r2SCAN gives monoclinic Cu2SiS3 (temperature: 300 K) a lattice thermal conductivity κL of an individual 100 nm crystallite along the a axis of 2.1 W/mK, a κL ∥ b (within one 100 nm grain) of 1.9 W/mK and a lattice contribution to the thermal conductivity along c within one grain of size 100 nm of 2.1 W/mK. r2SCAN with HSE06 band edges gives F on O's site in Sr3W2O9 (C2/c) (site 8f at 0.12 0.48 0.91) (remark: further charges may be stable) an unpaired-spin count for q = +1 of 0.00 and an unpaired-spin count for q = 0 of 1. CHGNet 0.3.0 (machine-learned potential) predicts that IrB (P-6m2) has a lowest q = 0 optical phonon frequency ν_opt (minus sign if imaginary) of 146.4 1/cm. r2SCAN+U gives CsNpWO6 (Imma, orthorhombic) an electric field gradient Vzz at Cs of 0.60 ×10²¹ V/m², an asymmetry parameter of the electric field gradient at Cs of 0.78, a magnitude of CQ(Cs) of 0.050 MHz, a Cs NQR frequency ν_NQR (highest line) of 0.010 MHz, an electric field gradient Vzz at W of 9.85 ×10²¹ V/m² and an asymmetry parameter of the electric field gradient at W of 0.08. r2SCAN gives K2Cu3US5 (Cmcm, orthorhombic) (remark: without LO-TO splitting) a maximum zone-center phonon frequency (no LO-TO splitting) of 297 1/cm. r2SCAN+rVV10 with HSE06 band edges predicts that F on O's site in C9H7NO4Zn (C2/c) (site 8f at 0.06 0.1 0.57) has a zero-phonon line (ZPL) for hole capture at q = 0 of 3.03 eV, a Franck–Condon shift for hole capture at charge 0 of 0.54 eV, an average vibrational quantum for hole capture by a center of charge 0 of 137 meV, a classical NMP hole-capture barrier (initial charge state 0) of 2.85 eV, a photoluminescence peak energy for radiative recombination of a valence-band hole with the defect in charge state 0 of 2.49 eV and an emission linewidth at room temperature for hole capture by the 0 charge state of 0.64 eV. r2SCAN+rVV10 gives CaThP2 (R-3m, rhombohedral) an energy above the hull (EAH) of 0.0 meV atom⁻¹, an E_coh per atom of 5.54 eV atom⁻¹, a ρ of 5.45 g cm⁻³ and a SOC-corrected formation energy of -1.627 eV atom⁻¹. Measurements on unstrained BAs (F-43m) find a volume of 13.63 Å³/atom (diffraction). mBEEF gives cubic boron monoarsenide (-0.8% strain applied along the [110] axis) an average volume per atom of 13.5 Å^3/atom. HSE06+SOC gives electrons in Li8N2Se (I41md) a max. power factor/τ (T = 300 K) of 8.5 ×10¹⁰ W/(m K² s), a max. power factor/τ (T = 600 K) of 24 ×10¹⁰ W/(m K² s) and a max. power factor/τ (T = 900 K) of 34 ×10¹⁰ W/(m K² s). r2SCAN+rVV10 shifted to the HSE06 gap gives CsKCdBr4 (P2_1/m, monoclinic) a refractive index nb at 589 nm of 1.75, a n (λ = 589 nm, E nearly ⊥ bc) of 1.76 and a 589 nm refractive index for polarization 9° off the c-axis of 1.77. r2SCAN+U gives NiAl3O6 (P1, triclinic) a ρ of 4.51 g cm⁻³ and an energy above the convex hull of competing phases of 56 meV atom⁻¹. MACE-MPA-0 (machine-learned potential) gives WPd2Pt (I4/mmm, tetragonal) a B0 of 247 GPa. PET-OMAD-S (machine-learned potential) predicts that rock-salt YSb (Fm-3m) has a G_Hill of 35.49 GPa, an aggregate Young's modulus Y (VRH) of 90.38 GPa, a C11 of 159.7 GPa, a C12 of 19.79 GPa, a C44 of 21.71 GPa and a νH of 0.273. HSE06 gives ordered ScFe2Si0.5Ge0.5C (Amm2, orthorhombic) an average volume per atom of 12.0 Å^3/atom. r2SCAN gives dihafnium nitride (P4_2/mnm, tetragonal) a Re εr at 633 nm wavelength of 2.2 and a dielectric loss factor ε″ at 633 nm wavelength of 13. r2SCAN+rVV10 predicts that a (11-20) slab of Cu2(dobdc) (C8H2Cu2O6) (terminated by Cu over O, from the bulk band edges) has a surface ionization energy of 5.75 eV.